Task: estimate the hybrid DFT (HSE06) result for CrSn(SO₄)₂ in C2/m, #12.
Answer: computed smallest direct band-gap energy E_g,dir 3.19 eV and computed band gap with SOC 3.14 eV

Q: What does hybrid DFT (HSE06) give for Rb2KRhF6 in I4/m?
A: The computed smallest direct band-gap energy E_g,dir is 4.69 eV and the computed band gap with SOC is 4.58 eV.

Task: estimate the hybrid DFT (HSE06) result for EuBi₃O₄Cl₄ in Pmm2, #25.
Answer: computed smallest direct band-gap energy E_g,dir 2.03 eV

Task: estimate the CAM-B3LYP result for orthorhombic Ba2SiO4 in Pnma (on the r2SCAN structure).
Answer: computed smallest direct band-gap energy E_g,dir 9.71 eV

Q: What does hybrid DFT (HSE06) give for M'-holmium tantalate (remark: 4f levels left out)?
A: The computed smallest direct band-gap energy E_g,dir is 6.17 eV and the computed band gap with SOC is 5.70 eV.

Task: estimate the hybrid DFT (HSE06) result for KCu(HSeO₃)₂Cl in P2/c, #13.
Answer: computed smallest direct band-gap energy E_g,dir 3.69 eV

Task: estimate the hybrid DFT (HSE06) result for Li2RuNbO6 in P2/c.
Answer: computed smallest direct band-gap energy E_g,dir 2.51 eV

Q: What does hybrid DFT (HSE06) give for delta-strontium metasilicate?
A: The computed smallest direct band-gap energy E_g,dir is 6.19 eV and the computed band gap with SOC is 6.19 eV.

Q: What does hybrid DFT (HSE06) give for tin selenide (SnSe) in Pnnm, #58?
A: The computed smallest direct band-gap energy E_g,dir is 0.99 eV, the crystal density is 5.82 g/cm3 and the formation energy with respect to competing phases is 20 meV per atom.
Experimentally, SnSe (orthorhombic (GeS-type, Pnma)) has a smallest direct gap of 1.07 eV (single crystal, 20 K, photoreflectance). Experimentally, SnSe (orthorhombic, Pnma) has a density of 6.18 g/cm³.

Q: What does hybrid DFT (HSE06) give for Tl₂GeBr₂F₂ in I4/mmm, #139?
A: The computed smallest direct band-gap energy E_g,dir is 3.42 eV, the computed band gap with SOC is 3.05 eV and the computed lowest direct bandgap including spin-orbit interaction is 3.40 eV.

Task: estimate the hybrid DFT (HSE06) result for BaSr3Ge2 in Pmc21.
Answer: computed smallest direct band-gap energy E_g,dir 0.52 eV and computed band gap with SOC 0.52 eV

Task: estimate the hybrid DFT (HSE06) result for C10H20I2Si2 in P-1.
Answer: computed smallest direct band-gap energy E_g,dir 3.42 eV, computed band gap with SOC 3.36 eV and computed lowest direct bandgap including spin-orbit interaction 3.36 eV

Q: What does hybrid DFT (HSE06) give for ordered Ba₀.₅Sr₀.₅ZnF₄ in I4̄, #82?
A: The computed smallest direct band-gap energy E_g,dir is 7.43 eV and the computed band gap with SOC is 7.42 eV.

Q: What does r2SCAN+U give for V₆O₇F₅ in P1, #1?
A: The computed smallest direct band-gap energy E_g,dir is 0.26 eV.

Q: What does hybrid DFT (HSE06) give for RbKZnSn in P21/m?
A: The computed smallest direct band-gap energy E_g,dir is 0.90 eV, the computed band gap with SOC is 0.71 eV and the computed lowest direct bandgap including spin-orbit interaction is 0.91 eV.

Task: estimate the hybrid DFT (HSE06) result for RbKAgH₃ in P2₁/m, #11.
Answer: computed smallest direct band-gap energy E_g,dir 3.33 eV and computed band gap with SOC 3.22 eV

Q: What does G₀W₀@r2SCAN, plus r2SCAN's shift by spin-orbit coupling give for defect chalcopyrite zinc thiogallate in I4̄, #82 (r²SCAN-relaxed geometry)?
A: The computed smallest direct band-gap energy E_g,dir is 3.96 eV.

Task: estimate the hybrid DFT (HSE06) result for NaCl-type strontium sulfide.
Answer: computed smallest direct band-gap energy E_g,dir 3.99 eV
In the lab, it shows a smallest direct gap of 4.83 eV (NaCl structure, 2 K, at X).

Q: What does hybrid DFT (HSE06) give for strontium nickel tungstate (Sr₂NiWO₆) in C2/m, #12?
A: The computed smallest direct band-gap energy E_g,dir is 4.44 eV and the computed band gap with SOC is 4.38 eV.
Measurements on Sr2NiWO6 (I4/m) find an optical gap of 3.17 eV (from a Tauc plot for direct transitions, at room temperature, by diffuse reflectance, on a powder) and a band gap of 3.3 eV (powder, UV-vis diffuse reflectance).

Task: estimate the hybrid DFT (HSE06) result for LiHC2O2 in P-1.
Answer: computed smallest direct band-gap energy E_g,dir 4.52 eV

Q: What does hybrid DFT (HSE06) give for C₁₅H₁₅ClCuN₃ in Cmc2₁, #36?
A: The computed smallest direct band-gap energy E_g,dir is 3.32 eV and the computed band gap with SOC is 3.27 eV.

Task: estimate the hybrid DFT (HSE06) result for CsKCoCl₄ in P2₁/m, #11.
Answer: computed smallest direct band-gap energy E_g,dir 4.67 eV

Task: estimate the hybrid DFT (HSE06) result for orthorhombic barium metasilicate.
Answer: computed smallest direct band-gap energy E_g,dir 6.50 eV

Q: What does r2SCAN+U give for Ca₂LaMoO₆ in P1̄, #2?
A: The computed smallest direct band-gap energy E_g,dir is 1.42 eV.

Q: What does hybrid DFT (HSE06) give for C14H15NO5 in P1?
A: The computed smallest direct band-gap energy E_g,dir is 3.67 eV and the computed band gap with SOC is 3.67 eV.

Q: What does hybrid DFT (HSE06) give for BiHg₄S₂Cl₅ in P2₁, #4?
A: The computed smallest direct band-gap energy E_g,dir is 3.28 eV, the computed band gap with SOC is 2.64 eV and the computed lowest direct bandgap including spin-orbit interaction is 2.68 eV.
Measurements on it find a band gap of 2.52 eV (powder, diffuse reflectance).

Task: estimate the hybrid DFT (HSE06) result for TlNpS₂Cl in P2₁/m, #11.
Answer: computed smallest direct band-gap energy E_g,dir 2.19 eV

Q: What does DFT (r2SCAN) give for Ag4HgP12 in P21/c?
A: The computed smallest direct band-gap energy E_g,dir is 1.03 eV.

Task: estimate the DFT (r2SCAN) result for CdZn₂(CN₂)₃ in F222, #22.
Answer: computed smallest direct band-gap energy E_g,dir 3.79 eV

Task: estimate the hybrid DFT (HSE06) result for C₁₂H₁₀N₂O₄SZn in C2/c, #15.
Answer: computed smallest direct band-gap energy E_g,dir 3.16 eV and computed band gap with SOC 3.16 eV

Q: What does hybrid DFT (HSE06) give for RbCuZrTe3 in Cmcm?
A: The computed smallest direct band-gap energy E_g,dir is 0.19 eV.

Task: estimate the hybrid DFT (HSE06) result for Ta₄OTe₉I₄ in C2/c, #15.
Answer: computed smallest direct band-gap energy E_g,dir 1.10 eV, computed band gap with SOC 1.07 eV and computed lowest direct bandgap including spin-orbit interaction 1.08 eV